With r2SCAN meta-GGA, we obtain for MgGe(BO3)2 in R-3, rhombohedral an elastic stiffness constant C15 of -1.7 GPa. In experiments on LiNbO2 (P63/mmc), the volume is 9.66 Å³/atom (diffraction). With vdW-DF3-opt2, we obtain for LiNbO2 in P63/mmc a mean atomic volume of 9.5 Å³/atom. With WC, we obtain for the Cu-In compound Cu2In3 in P-3m1, trigonal a mean atomic volume of 19.1 Å³/atom. Calculations on the magnesium iridium oxide MgIr2O6 in P4_2/mnm, tetragonal with r2SCAN meta-GGA yield a calculated energy gap including spin-orbit interaction of 0.00 eV. With DFT (PBEsol), we obtain for the cobalt boride Co3B2 in Pnnm, orthorhombic (remark: the magnetic order is undecided) a max. atomic moment of 0.85 Bohr magnetons, a μ0M of 0.49 T, an unsigned degree of spin polarisation at EF of 36 % and a FM stabilisation energy against the most favourable competing order of 2 meV per magnetic atom. With r2SCAN+U, we obtain for a (1-10)-oriented surface of Mg4Mn5Te3O18 in P-1, triclinic a surface energy per unit area of 1.08 J m-2. With r2SCAN+U, we obtain for Ni2Te3O8 in C2/c, monoclinic (for T = 600 K) an intragranular κ_lat along the a axis (grain size 100 nm) of 1.8 W/(m·K), a phonon thermal conductivity in the b direction inside one 100 nm grain of 1.5 W/(m·K) and an intragranular κ_lat along the c axis (grain size 100 nm) of 2.0 W/(m·K). Calculations on PbSi3O8 in P2/m, monoclinic with r2SCAN meta-GGA yield a mean atomic volume of 9.2 Å³/atom.